DFT results

We ran vdW-DF-cx on the V(Sn)[0] defect in trigonal Ba3 O9 Pb1 Sn2 [P3̄m1] (30-atom simulation cell, with respect to the elemental phases) (remark: doubtful: it includes the strain energy of another functional's geometry) and found that its E_f is 10.6 eV. When monoclinic Ni2 Sc3 Zr3 [Cm] is calculated with r2SCAN, the incompressibility is 80 GPa. When a hexagonal YCu₅(101̄0)/orthorhombic ZnSb(001) stack is calculated with r2SCAN+rVV10, the minimum distance across the interface d_min is 2.32 Å and the dipole-induced potential shift at the interface is -0.835 eV. We ran r2SCAN+U on FrMnInF6 [Imma] and found that its Mn 3d orbital occupancy per atom is 5.1, its occupied Mn 3d band center relative to the valence band maximum is -1.75 eV, its In 5s orbital occupancy per atom is 0.4, its occupied In 5s band center relative to the valence band maximum is -7.42 eV, its In 5p orbital occupancy per atom is 0.5 and its occupied In 5p band center relative to the valence band maximum is -5.80 eV. When cubic perovskite barium hafnium sulfide is calculated with r2SCAN+rVV10, the electron DOS mass mde is 0.98 mₑ, the effective conduction band density of states (300 K) is 2.4e+19 cm^-3, the ΔE to next CB is 0.00 eV, the valence-band hole effective mass is 0.92 mₑ, the hole density-of-states effective mass is 2.7 mₑ and the valence band effective density of states Nv at 300 K is 1.1e+20 cm^-3. We ran optB86b-vdW on Au2Br3Cl [Pm] (at 2 GPa) and found that its D(E) averaged from about 0.2 eV below to about 0.2 eV above EF is 0.734 states/eV per atom. When Pd substituting for Pt in Hf6PtBi [Pm-3] (1 in 4) is calculated with r2SCAN, the D(E) averaged from about 0.4 eV below to about 0.4 eV above EF is 0.790 states/eV per atom. We ran LAK on Pt2Si [Fm-3m] and found that its formation enthalpy is -0.7 eV per atom. In experiments on Pt2Si (I4/mmm), the formation enthalpy is -0.64 eV/atom (298.15 K, calorimetry). We ran r2SCAN+U on trigonal Al1 F6 Li1 Mn1 [P3̄1c] and found that its avg. spin mag. moment per Mn (own + induced) is 5 μB. We ran r2SCAN on tetragonal Y₂Mo₃O₁₂ (yttrium molybdate) [P4̄2₁m] and found that its atomic volume is 17 A^3/atom. As measured, it has a volume of 16.54 Å³/atom (293 K, diffraction). When trigonal Cr1 Mo2 O8 Rb1 [P3̄m1] is calculated with r2SCAN+U, the in-plane electron effective mass m*ab is 1.6 mₑ and the electron effective mass along c is 28 mₑ. We ran r2SCAN on tetragonal Ca1 Y3 Zn2 [P4/mmm] and found that its DOS(EF) is 0.96 per eV per atom.